Q: What does r2SCAN meta-GGA give for AgCuF3 (C2/m)?
A: The bulk modulus is 57 GPa.

Q: What does r2SCANh give for europium (Im-3m, no. 229)?
A: The bulk modulus is 14 GPa.
As measured, Eu (bcc, Im-3m) has a bulk modulus of 8.3 GPa (300 K).

Task: estimate the r2SCAN meta-GGA result for Ca1 La1 Nb1 O6 Zn1 (Pc, no. 7) (no spin).
Answer: bulk modulus 159 GPa

Task: estimate the MEAM (force field) result for Fe1 Pt5 (C2/m, no. 12).
Answer: bulk modulus 269 GPa

Q: What does r2SCAN meta-GGA give for Ho1 Pt2 Si2 (P4/nmm, no. 129)?
A: The bulk modulus is 170 GPa.

Task: estimate the rVV10 result for ordered Al0.5Ga0.5S (Cm, no. 8).
Answer: bulk modulus 35 GPa

Task: estimate the r2SCAN meta-GGA result for Cu1 Hf3 Pd2 Zn3 (P-62m, no. 189).
Answer: bulk modulus 145 GPa

Q: What does r2SCAN meta-GGA give for Ga1 Pt1 Rh1 Zn1 (Pmmm, no. 47)?
A: The bulk modulus is 203 GPa.

Task: estimate the r2SCAN+U result for Ca1 Ge2 Mn1 O7 (C2, no. 5).
Answer: bulk modulus 129 GPa

Q: What does DFT (PBEsol) give for Al5 Nb1 (R-3c, no. 167)?
A: The bulk modulus is 112 GPa.

Task: estimate the r2SCAN+U result for Nb3MoO6 (P1).
Answer: bulk modulus 221 GPa

Task: estimate the MACE-MPA-0 (machine-learned potential) result for cadmium pyroniobate (C2/m, no. 12).
Answer: bulk modulus 71 GPa

Task: estimate the r2SCAN meta-GGA result for Ge1 O8 V4 (F-43m, no. 216).
Answer: bulk modulus 132 GPa

Task: estimate the r2SCAN+rVV10 result for I9 Os1 Re2 (P21/m, no. 11).
Answer: bulk modulus 14 GPa

Task: estimate the r2SCAN+rVV10 result for Ba2 Ca1 Sr3 Te6 (C2/m, no. 12).
Answer: bulk modulus 36 GPa

Q: What does r2SCAN meta-GGA give for TmOs2Si2 (I4/mmm)?
A: The bulk modulus is 186 GPa.

Task: estimate the DFT (PBEsol) result for K2RbIrH6 (Fm-3m).
Answer: bulk modulus 28 GPa

Task: estimate the MACE-MPA-0 (machine-learned potential) result for Al1 Ba2 Ca1 (P4/mmm, no. 123).
Answer: bulk modulus 17 GPa

Task: estimate the r2SCAN+rVV10 result for MgZr2SnSe6 (R3).
Answer: bulk modulus 61 GPa

Q: What does r2SCAN+rVV10 give for Cd1 Ge1 Hg1 Se4 (I-4, no. 82)?
A: The bulk modulus is 38 GPa.

Task: estimate the r2SCAN meta-GGA result for B1 La1 N2 (P-1, no. 2).
Answer: bulk modulus 128 GPa

Task: estimate the DFT (PBEsol) result for Mg1 P1 Sc1 Y2 (P4/mmm, no. 123).
Answer: bulk modulus 61 GPa

Task: estimate the r2SCAN+rVV10 result for chromium(VI) oxide (Ama2, no. 40).
Answer: bulk modulus 23 GPa

Q: What does HSE06 hybrid DFT give for Mn3Ge (Pm-3n) (on the lattice of Mo3Ge)?
A: The bulk modulus is 106 GPa.
In experiments on unstrained Mn3Ge (hexagonal, P63/mmc), the bulk modulus is 66 GPa (resonant ultrasound spectroscopy).

Q: What does r2SCAN meta-GGA give for BiZr8Te15 (C2/m)?
A: The bulk modulus is 21 GPa.

Task: estimate the r2SCAN+rVV10 result for Hg1 In1 Sb1 Te1 (R3m, no. 160).
Answer: bulk modulus 36 GPa

Task: estimate the r2SCAN meta-GGA result for Co2 Mn1 Ni1 (Fm-3m, no. 225).
Answer: bulk modulus 177 GPa

Q: What does r2SCAN meta-GGA give for Ba8 Ga1 Ge2 (C2/m, no. 12)?
A: The bulk modulus is 17 GPa.

Q: What does r2SCAN+rVV10 give for Zr(SO4)2 (Pnma)?
A: The bulk modulus is 90 GPa.

Q: What does r2SCAN meta-GGA give for Ir6 Nb1 Zr1 (P4/mmm, no. 123)?
A: The bulk modulus is 312 GPa.

Task: estimate the r2SCAN meta-GGA result for Au1 In1 Pd6 (P-6m2, no. 187).
Answer: bulk modulus 168 GPa

Q: What does r2SCAN meta-GGA give for Ni1 Rh2 S4 (Fd-3m, no. 227)?
A: The bulk modulus is 106 GPa.